First-principles data

crystal	space group	system	functional	remark	result	experiment
MnCo3	Immm	-	r2SCAN	-	volume magnetization μ_0M 2.29 T; spin polarisation at the Fermi level -46 %	Co0.75Mn0.25 (alloy, Fm-3m): saturation moment per atom 0.5 μB (magnetisation)
KAg₃Cl₄	I4̄2m, no. 121	-	r2SCAN+rVV10	-	volume per atom 23.7 Å^3/atom	-
MgZnS₂ (102) surface	I4̄2d, no. 122	-	r2SCAN+rVV10	-	valence band maximum below the vacuum level 6.53 eV	-
RbNdO₂(0001) grown on Sb₂Te₃(0001)	-	-	r2SCAN+rVV10	-	interfacial work of separation 0.28 J m⁻²; smallest cross-interface atomic separation 3.72 Å; interface dipole barrier -2.39 eV	-
Y₂NiPt₄Al₃	P4̄m2, no. 115	-	r2SCAN	-	compression modulus 145 GPa	-
SrLa₂In₆	P6/mmm, no. 191	-	r2SCAN	-	reflectance dip wavelength 450 nm; reflectivity at the bottom of the spectral dip 46 %	-
Hf₃ZrO₈	I4̄2m, no. 121	-	r2SCAN	-	EFG tensor eigenvalue V_zz for Zr 5.96 ×10²¹ V/m²; η_Q(Zr) 0.00; absolute value of eQV_zz/h at the zirconium nucleus 25.3 MHz; highest Zr NQR frequency 7.60 MHz	-
2H-MoS₂	P6₃/mmc, no. 194	point defect Cr_Mo, in the growth that favours it most	r2SCAN+rVV10 with HSE06 band edges	-	formation energy in the 0 charge state with the Fermi level at the valence band maximum 0.78 eV; formation energy in the -1 charge state with the Fermi level at the valence band maximum 1.88 eV; formation energy in the -2 charge state with the Fermi level at the valence band maximum 3.69 eV	-
Cd₄SnGeO₈	C2/m, no. 12	+0.5% biaxial strain in the (010) plane	PBEsol	-	softest optical mode frequency at q = 0 (negative if unstable) 58.33 1/cm	-
Ag₅F₄I	I4/m, no. 87	on the lattice of Ag5F4Br	PBEsol	-	power reflection coefficient at 589 nm 29.94 %; n(589 nm) 3.268; extinction coefficient at 589 nm 0.664; n(193 nm) 1.602; extinction coefficient at 193 nm 0.996	-
Na₂Mn₉SiO₁₂	P3m1, no. 156	-	r2SCAN+U	the magnetic order is undecided	total magnetic moment per atom 0.21 μB/atom	-
Al₄N₂PAs	P3m1, no. 156	-	r2SCAN	-	formation energy from the elements -0.75 eV per atom	-